Calculated properties

* La2 O6 S1 [No. 15]: an estimate of Ce³⁺'s light (PBEsol ΔSCF and a learned potential's force constants, scaled to measurement) estimated photon energy of 5d → 4f emission from trivalent cerium 3.65 eV
* Ba1 N2 Si1 [No. 64]: an estimate of Ce³⁺'s light (PBEsol ΔSCF and a learned potential's force constants, scaled to measurement) estimated photon energy of 5d → 4f emission from trivalent cerium 2.96 eV
* La2Si2O7 [C2/m]: an estimate of Ce³⁺'s light (r²SCAN+U ΔSCF and a learned potential's force constants, scaled to measurement) estimated photon energy of 5d → 4f emission from trivalent cerium 3.18 eV
* Cl3 Rb1 Sr1 [No. 148]: an estimate of Ce³⁺'s light (r²SCAN+U ΔSCF and a learned potential's force constants, scaled to measurement) estimated photon energy of 5d → 4f emission from trivalent cerium 3.56 eV